At the DFT (PBEsol) level, WTiN in Pmn21 (on the lattice of ZrTiN) shows a theoretical E_gap of 0.0 eV.
According to HSE06 hybrid DFT, Cs2S in Fm-3m has a theoretical E_gap of 2.9 eV.
According to r2SCAN meta-GGA, Mo1 Se1 Te1 in Cm has a theoretical E_gap of 0.8 eV.
When BiBr0.5I0.5 (alloy, C2/m) is measured, the band gap is 0.1 eV (77 K, laser ARPES on cleaved). At the HSEsol level, Bi2IBr in C2/m shows a theoretical E_gap of 1.0 eV.
At the HSE06 hybrid DFT level, N2 Se1 Ti2 in Immm shows a theoretical E_gap of 0.7 eV.
At the HSE06 hybrid DFT level, YTh2HO5 in P3m1 shows a theoretical E_gap of 5.3 eV.
In experiments on ZrSiO4 (I41/amd), the band gap is 7.1 eV (estimate from synchrotron-excited luminescence spectra). According to HSE06@PBE, ZrSiO4 in P-4m2 has a theoretical E_gap of 3.9 eV.
According to r2SCAN meta-GGA, vacancy-ordered double perovskite rubidium chloroplatinate has a theoretical E_gap of 2.1 eV.
According to HSE06 hybrid DFT, CrO in R-3m has a theoretical E_gap of 0.1 eV.
According to HSE06 hybrid DFT, Cd2TeSe in P-4m2 has a theoretical E_gap of 1.3 eV.
At the r2SCAN meta-GGA level, O6 Sb1 Sc1 Sr2 in Fm-3m shows a theoretical E_gap of 4.7 eV.
According to r2SCAN meta-GGA, Ba1 Tl1 in Pm-3m has a theoretical E_gap of 0.2 eV.
According to r²SCAN+rVV10, Ge1 Hg1 Te5 in I-4 has a theoretical E_gap of 0.5 eV.
According to HSE06 hybrid DFT, Pt1 Se1 Te1 in P3m1 has a theoretical E_gap of 0.0 eV.
According to HSE06@PBE, the hafnium zirconate(1 0 0) surface in Pmmn (5.4-Å-thick slab) has a theoretical E_gap of 4.3 eV.
At the revPBE level, Ag1 Co1 in P-6m2 shows a theoretical E_gap of 0.0 eV.